Simulation summary

## dhcp Ag
PET-OMAD-S (machine-learned potential) results
lowest zone-center optical phonon frequency (negative if imaginary): 59.10 1/cm
directionally averaged linear coefficient of thermal expansion (CTE) at 300 K: 17.84 ppm/°C
α⊥c(300 K): 21.44 ppm/°C
linear expansion coefficient α∥c at 300 K: 10.63 ppm/°C
Grüneisen constant γ at 300 K: 2.495
isobaric heat capacity at 300 K: 25.23 J/(mol K)
observed: Ag (Fm-3m): linear thermal expansion coefficient 20 10⁻⁶/K (approximate), Grüneisen parameter 2.355 (derived from tabulated expansion, bulk modulus, density and specific heat), heat capacity 25.9 J/(mol K) (293 K, approximate); Ag (fcc, Fm-3m): linear thermal expansion coefficient 18.9 10⁻⁶/K (298 K), linear thermal expansion coefficient 19.1 10⁻⁶/K (273 to 373 K)

## Ga3P2Sb (P3m1)
PET-OMAD-S (machine-learned potential) results
lowest zone-center optical phonon frequency (negative if imaginary): 50.42 1/cm
directionally averaged linear coefficient of thermal expansion (CTE) at 300 K: 4.241 ppm/°C
α⊥c(300 K): 5.629 ppm/°C
linear expansion coefficient α∥c at 300 K: 1.464 ppm/°C
Grüneisen constant γ at 300 K: 0.505
isobaric heat capacity at 300 K: 136.50 J/(mol K)

## rock-salt ClCs (Fm-3m)
GGA-PBE results
directionally averaged linear coefficient of thermal expansion (CTE) at 300 K: 42.24 ppm/°C
Grüneisen constant γ at 300 K: 1.685
isobaric heat capacity at 300 K: 52.46 J/(mol K)
standard entropy at 298.15 K: 108.18 J/(mol K)
observed: ClCs (Pm-3m): linear thermal expansion coefficient 53 10⁻⁶/K, Grüneisen parameter 1.97 (at normal volume (V/V0 = 1)), heat capacity 52.44 J/(mol K) (298 K), standard entropy 101 J/(mol K) (298.15 K, evaluated compilation)

## Cl3Li2Na (Cmc21)
r2SCAN, harmonic results
upper edge divided by lower edge of the lowest-frequency gap in the r2SCAN phonon spectrum (set to 1 without a gap): 1.07
vibrational zero-point energy at the r²SCAN level: 37.5 meV per atom
harmonic vibrational entropy at 298 K from r2SCAN: 193.8 J/(mol K)
molar heat capacity at constant volume at 298 K (harmonic, r²SCAN): 135.6 J/(mol K)

## CN3Ti4 (Pm-3m)
PET-OMAD-S (machine-learned potential) results
directionally averaged linear coefficient of thermal expansion (CTE) at 300 K: 6.291 ppm/°C
Grüneisen constant γ at 300 K: 1.693
isobaric heat capacity at 300 K: 143.04 J/(mol K)
standard entropy at 298.15 K: 110.08 J/(mol K)

## H9LaRe (P-6m2), element: H
r2SCAN, harmonic, at constant volume results
molar heat capacity at constant volume at 298 K (harmonic, r²SCAN): 103 J/(mol K)

## AlAu2Ti (Fm-3m)
PBEsol, quasi-harmonic to first order, at constant pressure results
isobaric heat capacity Cp at 300 K (PBEsol): 100.0 J/(mol K)

## ordered Al0.5In0.5N (Cm)
GGA-PBEsol results
directionally averaged linear coefficient of thermal expansion (CTE) at 300 K: 3.387 ppm/°C
Grüneisen constant γ at 300 K: 0.728
isobaric heat capacity at 300 K: 35.48 J/(mol K)
standard entropy at 298.15 K: 33.48 J/(mol K)

## Al6N5P (P31m)
PET-OMAD-S (machine-learned potential) results
directionally averaged linear coefficient of thermal expansion (CTE) at 300 K: 4.084 ppm/°C
Grüneisen constant γ at 300 K: 0.870
isobaric heat capacity at 300 K: 200.3 J/(mol K)
standard entropy at 298.15 K: 151.4 J/(mol K)

## HfSnTe4 (I-4)
GGA-PBEsol results
lowest zone-center optical phonon frequency (negative if imaginary): 26.42 1/cm
directionally averaged linear coefficient of thermal expansion (CTE) at 300 K: 11.18 ppm/°C
Grüneisen constant γ at 300 K: 0.436
isobaric heat capacity at 300 K: 146.58 J/(mol K)
standard entropy at 298.15 K: 315.78 J/(mol K)

## Bi3Mg4Na4Sb (Pmc21)
a learned potential, quasi-harmonic to first order, at constant pressure, on a structure that the potential relaxed and DFT didn't results
MLIP-predicted specific heat at constant pressure at 300 K: 294 J/(mol K)

## CdSeTeZn (R3m)
PET-OMAD-S (machine-learned potential) results
lowest zone-center optical phonon frequency (negative if imaginary): 36.35 1/cm
directionally averaged linear coefficient of thermal expansion (CTE) at 300 K: 5.659 ppm/°C
Grüneisen constant γ at 300 K: 0.561
isobaric heat capacity at 300 K: 96.76 J/(mol K)
standard entropy at 298.15 K: 170.56 J/(mol K)

## InRbSe6Sn2 (P1), element: Rb
PBEsol, harmonic, at constant volume results
PBEsol harmonic phonon heat capacity CV at 298 K: 240 J/(mol K)

## OsSnZr (P-62m), element: Sn
PBEsol, harmonic results
ratio of upper to lower edge frequency of the lowest phonon band gap (PBEsol, 1 if no gap): 1
zero-point vibrational energy calculated with PBEsol: 27.1 meV per atom
vibrational contribution to the entropy at T = 298 K from DFT-PBEsol: 108.3 J/(mol K)
phonon band centre of the Sn sublattice (DFT-PBEsol): 157 1/cm
tin mean force constant ⟨F⟩ calculated with PBEsol: 191 N/m
one-dimensional root mean square displacement of tin atoms at 0 K (PBEsol): 0.0326 Å

## CuPt-type In0.5Ga0.5As
GGA-PBEsol results
standard entropy at 298.15 K: 72.34 J/(mol K)

## N4ThTi2 (R-3m)
PET-MAD, harmonic, at constant volume, on a structure that the potential relaxed and DFT didn't results
constant-volume heat capacity CV at 298 K (MLIP, harmonic approximation): 131.6 J/(mol K)

## Ru, under 1.5 GPa
PET-OMAD-S (machine-learned potential) results
standard entropy at 298.15 K: 26.62 J/(mol K)
observed: Ru (P63/mmc) at ambient pressure: standard entropy 6.82 cal/(mol K) (298 K, low-temperature calorimetry)

## AsKZn (P-6m2), element: K
r2SCAN, harmonic results
upper edge divided by lower edge of the lowest-frequency gap in the r2SCAN phonon spectrum (set to 1 without a gap): 1
vibrational zero-point energy at the r²SCAN level: 24.9 meV per atom
harmonic vibrational entropy at 298 K from r2SCAN: 117.3 J/(mol K)
r2SCAN K-projected mean phonon frequency ⟨ω⟩: 109 1/cm
r²SCAN average force constant of potassium: 29 N/m
1D u_rms(K) at 0 K (r2SCAN): 0.0648 Å

## Li2ZnCdAs2 (P-4m2)
GGA-PBEsol results
directionally averaged linear coefficient of thermal expansion (CTE) at 300 K: 16.37 ppm/°C
Grüneisen constant γ at 300 K: 1.345
isobaric heat capacity at 300 K: 140.76 J/(mol K)
standard entropy at 298.15 K: 193.56 J/(mol K)

## In (I4/mmm), at 2 GPa
GGA-PBEsol results
directionally averaged linear coefficient of thermal expansion (CTE) at 300 K: 22.54 ppm/°C
Grüneisen constant γ at 300 K: 2.192
isobaric heat capacity at 300 K: 26.07 J/(mol K)
standard entropy at 298.15 K: 54.97 J/(mol K)
observed: In (I4/mmm) at ambient pressure: Grüneisen parameter 2.37, heat capacity 26.8 J/(mol K) (300 K, labelled as constant-volume specific heat); In (face-centered tetragonal, I4/mmm) at ambient pressure: standard entropy 13.82 cal/(mol K); In (tetragonal, I4/mmm) at ambient pressure: linear thermal expansion coefficient 33 10⁻⁶/K (mean value)

## H4Li7P (I4/mmm)
PBEsol, harmonic results
ratio of upper to lower edge frequency of the lowest phonon band gap (PBEsol, 1 if no gap): 1.27
zero-point vibrational energy calculated with PBEsol: 92.9 meV per atom
vibrational contribution to the entropy at T = 298 K from DFT-PBEsol: 157 J/(mol K)
PBEsol harmonic phonon heat capacity CV at 298 K: 193 J/(mol K)

## ordered Sn0.25Si0.25Ge0.5 (P-4m2)
GGA-PBEsol results
standard entropy at 298.15 K: 32.10 J/(mol K)

## delafossite CuO2Sc (R-3m)
GGA-PBEsol results
lowest zone-center optical phonon frequency (negative if imaginary): 133.8 1/cm
directionally averaged linear coefficient of thermal expansion (CTE) at 300 K: 3.002 ppm/°C
α⊥c(300 K): 5.581 ppm/°C
Grüneisen constant γ at 300 K: 0.494
isobaric heat capacity at 300 K: 78.60 J/(mol K)
standard entropy at 298.15 K: 88.00 J/(mol K)

## rhombohedral LaNiO3, double counting: following, kelvin: 600
PBEsol+DMFT at 600 K, paramagnetic results
paramagnetic DMFT band gap: 0.0 eV
mass renormalisation factor within DMFT: 2.9
Sommerfeld coefficient γ per formula unit from DMFT: 11.7 mJ/(mol K²)
largest long-lived local moment along one axis in paramagnetic DMFT: 0.6 μB
largest DMFT instantaneous on-site magnetic moment (z component): 1.38 μB
observed: LaNiO3 (R-3c): band gap 0 eV (a metal, no gap), Sommerfeld coefficient 11.7 mJ/(mol K²) (on a single crystal)

## CrHoO4 (I41/a)
a learned potential, quasi-harmonic to first order, at constant pressure, on a structure that the potential relaxed and DFT didn't results
MLIP-predicted specific heat at constant pressure at 300 K: 113.4 J/(mol K)

## tetragonal PbTiO3 (P4mm)
GGA-PBEsol results
lowest zone-center optical phonon frequency (negative if imaginary): 89.34 1/cm
directionally averaged linear coefficient of thermal expansion (CTE) at 300 K: 0.260 ppm/°C
Grüneisen constant γ at 300 K: 0.013
isobaric heat capacity at 300 K: 101.80 J/(mol K)
standard entropy at 298.15 K: 124.15 J/(mol K)
observed: linear thermal expansion coefficient -3.5 10⁻⁶/K (298 K), heat capacity 104.4 J/(mol K) (macedonite, 298.15 K), standard entropy 26.75 cal/(mol K) (distorted CaTiO3 type, 298 K)

## B2BaO8Si2 (P-3)
r2SCAN, harmonic, at constant volume results
molar heat capacity at constant volume at 298 K (harmonic, r²SCAN): 188 J/(mol K)

## Zr3Ti2Ir3H (P63/mcm)
a learned potential, quasi-harmonic to first order, at constant pressure, on a structure that the potential relaxed and DFT didn't results
MLIP-predicted specific heat at constant pressure at 300 K: 202.5 J/(mol K)

## S4Y5 (R-3m)
PBEsol, quasi-harmonic to first order, at constant pressure results
isobaric heat capacity Cp at 300 K (PBEsol): 214.2 J/(mol K)

## CsCuLa2S3Te (Cmcm), element: Cu
PBEsol, harmonic, at constant volume results
PBEsol harmonic phonon heat capacity CV at 298 K: 189.6 J/(mol K)

## Rb2K2CdP2 (R-3m), element: K
r2SCAN+rVV10, harmonic results
upper edge divided by lower edge of the lowest-frequency gap in the r2SCAN phonon spectrum (set to 1 without a gap): 1.12
vibrational zero-point energy at the r²SCAN level: 21.3 meV per atom
harmonic vibrational entropy at 298 K from r2SCAN: 315.7 J/(mol K)
r2SCAN K-projected mean phonon frequency ⟨ω⟩: 96 1/cm
r²SCAN average force constant of potassium: 24 N/m
1D u_rms(K) at 0 K (r2SCAN): 0.0726 Å

## rutile O2Rh
GGA-PBEsol results
lowest zone-center optical phonon frequency (negative if imaginary): 147.9 1/cm
directionally averaged linear coefficient of thermal expansion (CTE) at 300 K: 3.647 ppm/°C
Grüneisen constant γ at 300 K: 1.004
isobaric heat capacity at 300 K: 53.31 J/(mol K)
standard entropy at 298.15 K: 46.29 J/(mol K)
observed: standard entropy 45.12 J/(mol K) (298.15 K, second-law value from solid-state emf at 850-1050 K)